Computed values

the study of a defect (r2SCAN+rVV10, against HSE06's band edges) predicts that an Ar interstitial in MgSnAsP (No. 24) has a defect formation energy (DFE) with E_F at the center of the band gap, under defect-favoring growth conditions of 3.13 eV and a ΔE_f of the interstitial (E_F at mid-gap, μ of the pure element) of 3.13 eV.
hybrid DFT (HSE06) gives InU3O10 (indium uranium oxide) (No. 2) a computed energy gap of 2.74 eV.
DFT (r2SCAN) gives Rh2MnIn intermetallic (No. 225) a plasma frequency of 3.65 eV, a r.m.s. Fermi speed of 4.96 ×10⁵ m/s and an interconnect figure of merit ρλ of 19.9 ×10⁻¹⁶ Ω m².
DFT (r2SCAN) predicts that MgZn4Al2 intermetallic (No. 139) has a bulk elastic modulus of 78 GPa.
DFT-PBEsol gives Fe3Sn4 intermetallic (No. 12) a current-weighted electron mean free path at 300 K of 3.3 nm and an absolute spin polarisation of the current of 0.0 %.
r2SCAN+D4 gives ZrAs3 (P21/m) a computed energy gap of 0.00 eV.
DFT (r2SCAN) predicts that RuGa2 (Fddd) has a B/G ratio of 1.79, a compressional wave velocity of 5.74 km s⁻¹, a transverse sound velocity of 3.25 km s⁻¹, an average sound velocity of 3.61 km s⁻¹, a Debye temperature θ_D of 446 K and a minimum lattice thermal conductivity κ_min of 1.2 W/mK. Experimentally, it has a Debye temperature of 450 K (orthorhombic TiSi2 type, ceramic, from elastic constants, ultrasonic pulse echo).
PBEsol+D3(BJ) gives ordered Cs1.5Rb0.5Te (No. 115) an E_form of -1.02 eV atom⁻¹.
hybrid DFT (HSE06) predicts that C24H56BiI9N4 (No. 2) (+3% [010] uniaxial strain) has a lattice parameter b of 11.00 Å, a calculated density of 2.165 g/cm3, a mean NN distance of 1.272 Å, a shortest center-to-vertex distance in the C coordination polyhedron of 1.089 Å, a longest C–neighbour distance in the first coordination sphere of 1.098 Å and an average transverse strain of -0.113 %. As measured, C24H56BiI9N4 (P-1) has a = 8.535, b = 10.204, c = 14.076 Å (290 K, X-ray diffraction, on the paper's own axes).
DFT (r2SCAN) predicts that LiPbRu2O8 (lithium lead ruthenium oxide) (No. 12) has a J_s of 0.19 T and a degree of spin polarisation at the Fermi energy of 100 %.
DFT (r2SCAN) predicts that Ba2SrRuO6 (barium strontium ruthenium oxide) (No. 87) (under biaxial strain of -1% in the (001) plane) (remark: not the ground state) has an ε_⊥ (normal to the (001) plane) of 0.763 %.
DFT (r2SCAN) predicts that La2Mg3SiP6 (No. 62) has a main component V_zz of the EFG tensor at La of -4.96 ×10²¹ V/m², an electric field gradient asymmetry η at the lanthanum nucleus of 0.89, a size of the La NMR quadrupolar coupling C_Q of 24.7 MHz, a max. NQR freq. (La) of 4.84 MHz, a main component V_zz of the EFG tensor at Si of 0.99 ×10²¹ V/m² and an electric field gradient asymmetry η at the silicon nucleus of 0.42.
DFT-PBEsol gives vacancy-ordered double perovskite Cs2PtCl6 (Fm-3m) (+1.6% uniaxial strain along [110], other dimensions held) a strain-induced change in total energy of 0.269 meV per atom and a uniaxial stress σ (positive in tension) of 0.312 GPa.
hybrid DFT (HSE06) gives NaZn(CO3)2 (R-3) a computed E_g (one spin channel) of 6.97 eV.
DFT (r2SCAN) gives Ti2V4Al3 (C2/m) a titanium 3d occupation number per atom of 3.0, a centroid of the occupied Ti 3d PDOS (E_F = 0) of -1.60 eV, a vanadium 3d occupation number per atom of 3.9, a centroid of the occupied V 3d PDOS (E_F = 0) of -1.33 eV, an aluminum 3p occupation number per atom of 2.5 and a centroid of the occupied Al 3p PDOS (E_F = 0) of -2.78 eV.
DFT (r2SCAN) predicts that Mn4GaC2 (manganese gallium carbide) (No. 63) has a manganese 3d occupation number per atom of 5.6, a centroid of the occupied Mn 3d PDOS (E_F = 0) of -2.74 eV, a gallium 4s occupation number per atom of 1.3, a centroid of the occupied Ga 4s PDOS (E_F = 0) of -7.40 eV, a gallium 4p occupation number per atom of 2.6 and a centroid of the occupied Ga 4p PDOS (E_F = 0) of -3.41 eV.
r2SCAN+rVV10 and r2SCAN gives Ag3TaTe2Se2 (Cmm2) a C11 of 40.9 GPa, a C12 of 20.3 GPa, a C13 of 12.0 GPa, a C22 of 39.9 GPa, a C23 of 12.2 GPa and a C33 of 45.2 GPa.
r2SCAN+DMFT at 600 K with a fixed double counting, paramagnetic gives Fe6Al2C (iron aluminum carbide) (No. 225) (double counting: fixed, bands: r2scan, kelvin: 600) a DMFT gap in the paramagnetic phase of 0.0 eV, a largest screened local moment along one axis from paramagnetic DMFT of 0.75 μB and a max. local √⟨m_z²⟩ (DMFT) of 1.86 μB.
DFT (r2SCAN) predicts that dilute-limit Te incorporation in delta1-MoN (remark: it replaces Mo) has a ΔH_sol at saturation of 6.15 eV and a solute relaxation volume of 9.4 Å³ per solute atom.
DFT (r2SCAN) predicts that RaCr2Bi2 (I4/mmm) (+1% biaxial strain in the (110) plane) has a volume of 30.6 Å3/atom.
r2SCAN+rVV10 gives CsAg3HfS4 (cesium silver hafnium sulfide) (No. 215) a mean Cs Bader volume of 40.1 Å³, a mean Ag Bader volume of 26.1 Å³, a mean Hf Bader volume of 13.7 Å³ and a mean S Bader volume of 31.2 Å³.
GFN1-xTB (tight binding) predicts that ordered In0.5Al0.5P (No. 156) (under biaxial strain of +3% in the (0001) plane) has a volume of 24.8 Å3/atom.
r2SCAN+rVV10 gives LiCaBi intermetallic (No. 62) a root-mean-square displacement of Li along one axis at 298 K of 0.137 Å, a root-mean-square displacement of Ca along one axis at 298 K of 0.112 Å and a root-mean-square displacement of Bi along one axis at 298 K of 0.099 Å.
DFT (r2SCAN) gives Ba8RhAg6 (R-3) a mean Ba Bader volume of 35.0 Å³, a mean Rh Bader volume of 37.5 Å³ and a mean Ag Bader volume of 45.6 Å³.
DFT-PBEsol predicts that AuInS2 (gold indium sulfide) (No. 166) has a softest optical mode frequency at q = 0 (negative if unstable) of 63.16 cm⁻¹.
hybrid DFT (HSE06) gives K2Sr3I8 (potassium strontium iodide) (No. 12) a computed energy gap of 5.07 eV.
HSE06 with spin–orbit coupling gives electrons as charge carriers in Bi2Te3 (bismuth telluride) (No. 12) an absolute Seebeck coefficient S(T = 900 K) at doping level N = 1e+18 cm⁻³ of -43 uV/K, an absolute Seebeck coefficient S(T = 900 K) at doping level N = 1e+19 cm⁻³ of -67 uV/K, an absolute Seebeck coefficient S(T = 900 K) at doping level N = 1e+20 cm⁻³ of -124 uV/K and an absolute Seebeck coefficient S(T = 900 K) at doping level N = 1e+21 cm⁻³ of -43 uV/K.
r2SCAN+rVV10 predicts that CsAg2ZrCl8 (cesium silver zirconium chloride) (No. 2) has a main component V_zz of the EFG tensor at Cs of 6.72 ×10²¹ V/m², an electric field gradient asymmetry η at the cesium nucleus of 0.87, a size of the Cs NMR quadrupolar coupling C_Q of 0.557 MHz, a max. NQR freq. (Cs) of 0.110 MHz, a main component V_zz of the EFG tensor at Ag of -5.49 ×10²¹ V/m² and an electric field gradient asymmetry η at the silver nucleus of 0.66.
DFT (r2SCAN) predicts that LaIrP (lanthanum iridium phosphide) (No. 109) has an electron-phonon resistivity at 300 K of 100.0 uOhm cm.
SCAN gives spinel CdSc2S4 a volume of 22.2 Å3/atom.
r2SCAN+rVV10 predicts that TlNBr (No. 14) has a distance between nearest nitrogen atoms of 1.09 Å and a d_NN(Tl–Br) of 3.07 Å.
DFT (r2SCAN) gives AuO(OH) (No. 2) a ΔE(VB1–VB2) of 1.01 eV.